DFT results

r2SCAN+U predicts that strontium chromite (#11) has an average net Bader charge per Sr atom of 1.64 e, an average net Bader charge per Cr atom of 2.05 e and an average net Bader charge per O atom of -1.23 e.
DFT-r2SCAN gives BaAgZnSn$_2$ (#119) an unscreened plasma frequency of 4.36 eV, a Fermi velocity v$_F$ (rms) of 7.76 ×10⁵ m/s, a λ × ρ$_0$ of 21.1 ×10⁻¹⁶ Ω m², a minimum unscreened plasma frequency of 3.83 eV, an ω$_p$,max of 4.60 eV and a ρλ product along the best axis of 19.7 ×10⁻¹⁶ Ω m².
r2SCAN+rVV10 predicts that LiVP4O12·6H2O (C2/c) has a sliding energy barrier of 66.61 meV Å⁻² and an interlayer slip barrier (harder-to-shear interface if there are two) of 66.61 meV Å⁻².
r2SCAN-L predicts that D022 VNi$_3$ has a cell parameter a of 3.516 Å and a length of lattice vector c of 7.177 Å. When VNi3 (I4/mmm) is measured, a = 3.55 Å (TiAl3 type (DO22)).
DFT-r2SCAN predicts that Fe$_8$Al$_2$Si (#12) has a main component V$_{zz}$ of the EFG tensor at Al of 0.51 ×10²¹ V/m², an asymmetry parameter η of the Al EFG tensor of 0.72, a modulus of the aluminum nuclear quadrupole coupling e²Qq/h of 1.79 MHz, a highest Al NQR frequency of 0.497 MHz, a main component V$_{zz}$ of the EFG tensor at Si of 1.10 ×10²¹ V/m² and an asymmetry parameter η of the Si EFG tensor of 0.50.
HSE06+SOC gives holes in LaSiP$_3$ (#14) a Seebeck coefficient α for a doping density of 1e+18/cm³ at room temperature of 642 μV K⁻¹, a Seebeck coefficient α for a doping density of 1e+19/cm³ at room temperature of 444 μV K⁻¹, a Seebeck coefficient α for a doping density of 1e+20/cm³ at room temperature of 250 μV K⁻¹ and a Seebeck coefficient α for a doping density of 1e+21/cm³ at room temperature of 63 μV K⁻¹.
DFT-r2SCAN predicts that Ti$_3$Ru$_4$Al (#47) has an imaginary part of the interband dielectric function at 3 eV of 29 and an imaginary part of the interband dielectric function at 5 eV of 14.
DFT-r2SCAN gives Ru-99 Mossbauer data on La$_3$Ru$_2$In$_2$ (#62) an average Mössbauer isomer shift (IS) referenced to ruthenium metal of -0.39 mm/s.
DFT-r2SCAN predicts that Ir$_3$InAl$_2$ (#123) has a stiffness matrix element C$_{11}$ of 401 GPa, a stiffness matrix element C$_{12}$ of 121 GPa, a stiffness matrix element C$_{13}$ of 170 GPa, a stiffness matrix element C$_{33}$ of 316 GPa, a stiffness matrix element C$_{44}$ of 101 GPa and a stiffness matrix element C$_{66}$ of 106 GPa.
DFT-r2SCAN gives K$_3$VO$_2$S$_2$ (#14) a shortest V–O bond length of 1.66 Å, a shortest V–S bond length of 2.22 Å and a shortest K–O bond length of 2.65 Å.
r2SCAN+rVV10 gives Cu$_2$PtBr$_6$ (#148) an exfoliation energy of 17.6 meV Å⁻², an exfoliation energy of 72 meV per atom and a monolayer ionization energy of 6.07 eV.
DFT-HSE06 predicts that a $\mathrm{La_{Co}}^{×}$ center in CaLaCo$_4$P$_4$ (#123) (periodic cell with 40 atoms) has a N(E) within ~0.4 eV of E$_F$ of 0.291 states/eV per atom, a spin polarization near E$_F$ of 6.21 %, a cell spin magnetic moment of 15.69 μ_B and a largest local magnetic moment (spin contribution) of 1.483 μ_B.
DFT-r2SCAN gives Zn$_3$NCl$_2$I (#6) a lowest optical phonon frequency at Γ (imaginary shown as negative) of 58.28 cm⁻¹, an average high-frequency dielectric constant of 4.188 and a polarization-averaged long-wavelength refractive index of 2.046.
r2SCAN+rVV10 with HSE06 band edges predicts that a SnO$_2$(100) [P4$_2$/mnm]/Nb$_2$O$_5$(001) [C2/c] heterostructure, coincidence cell 2 has a ΔE$_v$ (SnO$_2$ relative to Nb$_2$O$_5$) of -0.568 eV and a ΔE$_c$ (SnO$_2$ relative to Nb$_2$O$_5$) of -1.82 eV.
DFT-r2SCAN gives Ag2H6As2IBr (Pm) (remark: doubtful) a hole effective mass (harmonic mean over directions) of 1.181 mₑ.
r2SCAN+D3(BJ) gives gallia (#62) (uniaxially strained by +0.75% along [100]) an atomic volume of 11.3 Å³/atom. In experiments on unstrained Ga2O3 (C2/m), the volume is 10.44 Å³/atom (273 K, diffraction).
r2SCAN+rVV10 predicts that BaSrAs$_2$ (#189) has a modulus of the strontium nuclear quadrupole coupling e²Qq/h of 14.5 MHz and a highest Sr NQR frequency of 2.37 MHz.
DFT-r2SCAN predicts that Co$_7$NiSi$_{16}$ (#225) has a D$_{calc}$ of 5.08 g/cm^3, an energy relative to competing phases of -1 meV per atom, a cohesive energy of 5.10 eV/atom and a N(E$_F$) of 0.31 per eV per atom.
SevenNet-0 (machine-learned potential) predicts that Au$_2$In$_2$Sb (#164) ((0001) in-plane biaxial strain of -2%) has a strain energy per atom of 2.457 meV per atom and an average in-plane normal stress (+ tensile, − compressive) of -0.771 GPa.
r2SCAN+SOC gives holes in Sr3MgTa2O9 (P-3m1) a Seebeck coefficient α for a doping density of 1e+18/cm³ at room temperature of 722 μV K⁻¹, a Seebeck coefficient α for a doping density of 1e+19/cm³ at room temperature of 524 μV K⁻¹, a Seebeck coefficient α for a doping density of 1e+20/cm³ at room temperature of 328 μV K⁻¹ and a Seebeck coefficient α for a doping density of 1e+21/cm³ at room temperature of 151 μV K⁻¹.
DFT-HSE06 gives Nb on Zr's site in PbZrO3 (Pbam) an emission bandwidth at room temperature for hole capture by a center of charge 0 of 0.68 eV.
SCAN predicts that Mo$_4$Ru$_5$Al (#123) (remark: doubtful: it includes the strain energy of another functional's geometry) has a ΔE$_f$ of -0.09 eV/atom.
r2SCAN+U gives CePmCl$_5$ (#11) a mean Bader atomic volume of cerium of 21.5 Å^3, a mean Bader atomic volume of promethium of 19.4 Å^3 and a mean Bader atomic volume of chlorine of 29.2 Å^3.
MACE-MPA-0 (machine-learned potential) gives CaZn$_3$ (#221) a ΔE$_f$ of -0.10 eV/atom.